With r2SCAN+U, harmonic, we obtain for layered LiCoO₂ in R-3m a ratio of the lowest phonon gap's upper edge to its lower (1 if there is no gap) by r2SCAN+U of 1, a zero-point energy by r2SCAN+U of 80.8 meV per atom and a vibrational entropy at 298 K by r2SCAN+U of 50.0 J/(mol K). Experimentally, it has a standard entropy of 52.44 J/(mol K) (298.15 K, adiabatic calorimetry).
With r2SCAN+U, harmonic, we obtain for trigonal Li₂CoO₂F in P-3m1 a ratio of the lowest phonon gap's upper edge to its lower (1 if there is no gap) by r2SCAN+U of 1, a zero-point energy by r2SCAN+U of 74.8 meV per atom and a vibrational entropy at 298 K by r2SCAN+U of 84.0 J/(mol K).
With harmonic phonons (r2SCAN+U, with PBEsol+U's Born charges), we obtain for Li2CoO3 in Fddd a ratio of the lowest phonon gap's upper edge to its lower (1 if there is no gap) by r2SCAN+U of 1, a zero-point energy by r2SCAN+U of 78.6 meV per atom, a vibrational entropy at 298 K by r2SCAN+U of 78.0 J/(mol K) and a harmonic heat capacity at 298 K by r2SCAN+U of 106.2 J/(mol K).
Calculations on Li2NiO3 in C2/m with r2SCAN+U, harmonic yield a ratio of the lowest phonon gap's upper edge to its lower (1 if there is no gap) by r2SCAN+U of 1, a zero-point energy by r2SCAN+U of 79.9 meV per atom and a vibrational entropy at 298 K by r2SCAN+U of 76.8 J/(mol K).
Calculations on rutile MnF₂ in P4₂/mnm with harmonic phonons (r2SCAN+U, with PBEsol+U's Born charges) yield a ratio of the lowest phonon gap's upper edge to its lower (1 if there is no gap) by r2SCAN+U of 1, a zero-point energy by r2SCAN+U of 44.6 meV per atom, a vibrational entropy at 298 K by r2SCAN+U of 79.2 J/(mol K) and a harmonic heat capacity at 298 K by r2SCAN+U of 65.7 J/(mol K). Experimentally, it has a standard entropy of 22.05 cal/(mol K) (rutile, 298 K) and a heat capacity of 66.78 J/(mol K) (298.15 K, low-temperature calorimetry).